PBEsol+DMFT run on NbWSe5 in P21/m, +0.8% biaxial strain in the (100) plane finished: electronic specific heat coefficient = 3.052 mJ/(mol K²)
r2SCAN+U run on Sr6FeTi3O14 in P4mm finished: energy above the hull (EAH) = 3 meV per atom, DOS at EF = 0.03 per eV per atom, unrenormalised electronic heat capacity coefficient = 1.7 mJ/(mol K²), D_calc = 5.12 g/cc
r²SCAN run on orthorhombic calcium silver fluoride (CaAg₂F₅) in No. 60 finished: energy above the hull (EAH) = 125 meV per atom, cohesive energy Ec = 3.79 eV per atom, DOS at EF = 0.13 per eV per atom, unrenormalised electronic heat capacity coefficient = 2.40 mJ/(mol K²), D_calc = 4.69 g/cc
PBEsol+DMFT run on orthorhombic calcium platinum nickel germanide (CaPtNiGe₂) in No. 22 finished: electronic specific heat coefficient = 8.100 mJ/(mol K²)
r²SCAN run on monoclinic niobium vanadium cobalt nitride (Nb₂V₄Co₃N₃) in No. 15 finished: energy above the hull (EAH) = 78 meV per atom, cohesive energy Ec = 5.74 eV per atom, DOS at EF = 0.67 per eV per atom, unrenormalised electronic heat capacity coefficient = 19.0 mJ/(mol K²), D_calc = 7.57 g/cc
a learned potential, harmonic, on a structure that the potential relaxed and DFT didn't run on α-BiFeO₃ finished: upper edge divided by lower edge of the lowest-frequency gap in the phonon spectrum computed with a machine-learning force field (1 without a gap) = 1.19, EZP (ML potential) = 56.4 meV per atom, vibrational entropy at 298 K from a machine-learning potential = 117.5 J/(mol K)
r²SCAN run on monoclinic copper rhodium selenide (CuRhSe₄) in No. 12 finished: energy above the hull (EAH) = 90 meV per atom, cohesive energy Ec = 3.50 eV per atom, DOS at EF = 0.26 per eV per atom, unrenormalised electronic heat capacity coefficient = 3.72 mJ/(mol K²), D_calc = 6.79 g/cc
PBEsol+DMFT run on CoAg in R-3m, +0.8% biaxial strain in the (0001) plane finished: electronic specific heat coefficient = 94.90 mJ/(mol K²)
PBEsol+DMFT run on orthorhombic NiSi in No. 62, -3% [001] uniaxial strain finished: electronic specific heat coefficient = 1.302 mJ/(mol K²); vs observed: unstrained NiSi (Pnma): Sommerfeld coefficient = 1.73 mJ/(mol K²)
r²SCAN run on trigonal C1 S1 Ti1 Zr1 in No. 164 finished: energy above the hull (EAH) = 35 meV per atom, cohesive energy Ec = 6.69 eV per atom, DOS at EF = 0.19 per eV per atom, unrenormalised electronic heat capacity coefficient = 1.76 mJ/(mol K²), D_calc = 5.43 g/cc
r²SCAN run on rhombohedral NaSr₃Mg₈ intermetallic in No. 160 finished: energy above the hull (EAH) = 27 meV per atom, cohesive energy Ec = 1.74 eV per atom, DOS at EF = 0.64 per eV per atom, unrenormalised electronic heat capacity coefficient = 18.2 mJ/(mol K²), D_calc = 2.17 g/cc
r²SCAN run on Y2Ni3Ru in R-3m finished: energy above the hull (EAH) = 22 meV per atom, cohesive energy Ec = 5.09 eV per atom, DOS at EF = 0.74 per eV per atom, unrenormalised electronic heat capacity coefficient = 10.44 mJ/(mol K²), D_calc = 8.03 g/cc
r²SCAN run on tetragonal TmTi₂Ga₄ intermetallic in No. 139 finished: energy above the hull (EAH) = 1 meV per atom, DOS at EF = 0.50 per eV per atom, unrenormalised electronic heat capacity coefficient = 8.26 mJ/(mol K²), D_calc = 7.42 g/cc, M_tot (excl. 4f) = 0.00 μB per formula unit
r²SCAN run on monoclinic Sc₅Rh intermetallic in No. 12 finished: energy above the hull (EAH) = 58 meV per atom, cohesive energy Ec = 4.59 eV per atom, DOS at EF = 0.76 per eV per atom, unrenormalised electronic heat capacity coefficient = 10.74 mJ/(mol K²), D_calc = 4.10 g/cc
r²SCAN run on CoNi9Ge2 in P4/mmm finished: energy above the hull (EAH) = 21 meV per atom, cohesive energy Ec = 4.68 eV per atom, DOS at EF = 0.60 per eV per atom, unrenormalised electronic heat capacity coefficient = 16.8 mJ/(mol K²), D_calc = 9.28 g/cc
r²SCAN run on Ba3Mg2Sn9 in Immm finished: energy above the hull (EAH) = 103 meV per atom, cohesive energy Ec = 3.18 eV per atom, DOS at EF = 0.33 per eV per atom, unrenormalised electronic heat capacity coefficient = 10.9 mJ/(mol K²), D_calc = 5.77 g/cc, DFT+SOC formation energy = -0.403 eV per atom
r²SCAN run on Co₅₇P₂₅Ta₁₈ glass (remark: a learned potential made the glass) finished: vibrational entropy S_vib at 300 K = 3.44 k_B per atom, zero-point energy = 41.1 meV per atom
r²SCAN run on tetragonal SrPdPtIn₂ intermetallic in No. 129 finished: energy above the hull (EAH) = 12 meV per atom, cohesive energy Ec = 4.04 eV per atom, DOS at EF = 0.48 per eV per atom, unrenormalised electronic heat capacity coefficient = 5.60 mJ/(mol K²), D_calc = 8.78 g/cc, DFT+SOC formation energy = -0.752 eV per atom
r²SCAN run on K2CdO2 in Pbcn finished: vibrational entropy at 50 K = 19.5 J/(mol K), vibrational entropy at 100 K = 56.5 J/(mol K), vibrational entropy at 200 K = 117.0 J/(mol K), vibrational entropy at 298 K = 160.0 J/(mol K), vibrational entropy at 600 K = 242.5 J/(mol K), vibrational entropy at 1000 K = 305.5 J/(mol K)
PBEsol+DMFT run on rhombohedral YNi₂In intermetallic in No. 166 finished: electronic specific heat coefficient = 7.104 mJ/(mol K²)
PBEsol+DMFT run on cubic MgTaRu₂ intermetallic in No. 225, (110) face, 6.6 Å thick film finished: electronic specific heat coefficient = 7.648 mJ/(mol K²)
PBEsol+DMFT run on rhombohedral vanadium gallium carbide (V₂GaC) in No. 166 finished: electronic specific heat coefficient = 6.644 mJ/(mol K²)
PBEsol+DMFT at 600 K with a fixed double counting run on orthorhombic titanium lead carbide (Ti₃PbC) in No. 63 finished: share of the density of states projected onto magnetic ions at the poorer gap edge in dynamical mean-field theory (0 if there is no gap or a wide band sets it) = 0.00 %, electronic heat capacity coefficient by DMFT = 8.65 mJ/(mol K²)
r²SCAN run on monoclinic Sr₅RhAg intermetallic in No. 11 finished: energy above the hull (EAH) = 68 meV per atom, cohesive energy Ec = 2.60 eV per atom, DOS at EF = 0.53 per eV per atom, unrenormalised electronic heat capacity coefficient = 8.82 mJ/(mol K²), D_calc = 3.90 g/cc